DFT results

Calculations on a vertical SnSb2Te4/Bi2Te2S heterostructure of monolayers with r2SCAN+rVV10 (remark: unreliable, as it has next to no gap) yield an interfacial binding energy (Eb) of 14.86 meV Å⁻² and a d_interlayer of 3.587 Å.
Calculations on hexagonal CaZnGa (P63/mmc, hexagonal) with r2SCAN yield a number of electrons in occupied 3d states per Zn atom of 10, a barycentre of the filled part of the Zn 3d band referenced to the Fermi energy of -7.32 eV, a number of electrons in occupied 4s states per Ga atom of 1.6, a barycentre of the filled part of the Ga 4s band referenced to the Fermi energy of -6.21 eV, a number of electrons in occupied 4p states per Ga atom of 3.4 and a barycentre of the filled part of the Ga 4p band referenced to the Fermi energy of -1.82 eV.
With r2SCAN+rVV10, we obtain for trigonal Hf2Ti3NbN6 (P-3m1, trigonal) a ΔEf of -1.86 eV atom⁻¹.
Calculations on tetragonal La5Sc4Ge4 (I4/m, tetragonal) with r2SCAN yield a number of electrons in occupied 4s states per Ge atom of 1.4, a barycentre of the filled part of the Ge 4s band referenced to the Fermi energy of -8.14 eV, a number of electrons in occupied 4p states per Ge atom of 3.2 and a barycentre of the filled part of the Ge 4p band referenced to the Fermi energy of -1.95 eV.
Calculations on orthorhombic Ru2P (Pnma, orthorhombic) with r2SCAN (remark: metallic, and in good metals electrons carry most of the heat) yield a Pugh's ductility index (B/G) of 3.48, a speed of sound (longitudinal) of 5.99 km/s, a transverse sound velocity of 2.73 km/s, a mean sound velocity vm of 3.08 km/s, a characteristic Debye temperature Θ of 388 K and a theoretical minimum κL of 1.1 W/(m·K).
Calculations on Cr incorporated on the Sn sublattice (Cr_Sn) in chalcopyrite BeSnP2 with r2SCAN with HSE06 band edges (remark: further charges may be stable) yield a (0/-1) level relative to the valence band maximum of 0.89 eV and a (0/-1) level's depth below the conduction band minimum of 0.75 eV.
Calculations on monoclinic Hf2ZrNiPd3As4 (Pm, monoclinic) with r2SCAN yield a Ni quadrupolar coupling constant CQ (absolute value) of 4.99 MHz and a highest NQR transition frequency for Ni of 2.50 MHz.
Calculations on trigonal ZnMnTeO6 (P-31c, trigonal) with r2SCAN+U and HSE06 yield a frequency of the strongest IR mode of 504 1/cm, a band strength A of the most intense IR absorption of 3001 km/mol, a total IR intensity of 6857 km/mol and a highest LO frequency of the IR-active modes of 743 1/cm.
With LDA, we obtain for MgAgCl3 (P-31m) (+2.4% biaxial strain in the (11-20) plane, other dimensions held) a calculated lowest direct band-gap energy E_dir of 3.155 eV.
With r2SCAN, we obtain for tetragonal Mg5RhPt4 (P4/mmm, tetragonal) a hyperbolic bandwidth of 0.00 eV and a mean ε2 over 800–2500 nm (interband only, no Drude term) of 44.
With r2SCAN+rVV10, we obtain for monoclinic KCu2ICl2 (P21/m, monoclinic) a ΔEf of -1.04 eV atom⁻¹.
Calculations on trigonal Si3C (P3m1, trigonal) (at p = 6 GPa) with PBEsol (remark: doubtful: the cell's symmetry or starting geometry may have kept it from a lower structure) yield an average DOS within approximately ±0.4 eV of the Fermi level of 0.292 states/eV per atom.
With r2SCAN+rVV10 with HSE06 band edges, we obtain for P41212 TeO2(101) on R-3m SrNiF6(11-20) a valence band lineup (film measured from the substrate) of 2.51 eV and a conduction band lineup (film measured from the substrate) of 2.80 eV.
With r2SCAN, we obtain for rhombohedral MgTi2TaO6 (R3, rhombohedral) a mass per unit volume of 6.198 g/cc, a ⟨dNN⟩ of 2.011 Å, a unit-cell parameter a of 5.162 Å, a c-axis length of 13.83 Å and an average of the 6 shortest interatomic distances from the Ti site of 2.049 Å.
Calculations on Ruddlesden-Popper Ca3Ti2O7 with r2SCAN yield a unit-cell parameter a of 19.46 Å, a unit cell dimension b of 5.415 Å, a c-axis length of 5.453 Å, a mass per unit volume of 3.790 g/cc, a ⟨dNN⟩ of 2.035 Å and a smallest first-neighbour distance of oxygen of 1.931 Å. When Ca3Ti2O7 (Cmc21) is measured, a = 19.507 Å (295 K, powder XRD, on the paper's own axes) and the density is 3.75 g/cm³ (annealed at 1200 C).
With r2SCAN+U, we obtain for monoclinic Li4CrVO6 (C2, monoclinic) a closest V–O contact distance of 1.87 Å, a closest Cr–O contact distance of 1.97 Å and a closest Li–O contact distance of 2.01 Å.